Am₆WO₁₂ [R3̄] / r²SCAN / atomic volume: 14.7 A^3/atom
CsAl₂TaO₆ [I4₁/a] / HSE / atomic volume: 19.1 A^3/atom
Ga₂Ti₇O₆ [C2/m] / r²SCAN / atomic volume: 11.8 A^3/atom
Tl₂Sc₂UTe₆ [C2/m] / r2SCAN+rVV10 / atomic volume: 34.5 A^3/atom
CsIn₂I₃ [C2/c] / r2SCAN+rVV10 / atomic volume: 46.0 A^3/atom
BaDy₂CuO₅ [Pnma] / PBE0 / atomic volume: 13.6 A^3/atom [experimental value: volume = 13.81 Å³/atom (diffraction)]
MoN [R3m] / r2SCAN-L / atomic volume: 10.1 A^3/atom [experimental value: MoN (P63mc): volume = 10.01 Å³/atom (diffraction)]
K₂Li₂SrP₂ [R3̄m], -1% biaxial strain in the (0001) plane / r²SCAN / atomic volume: 30.7 A^3/atom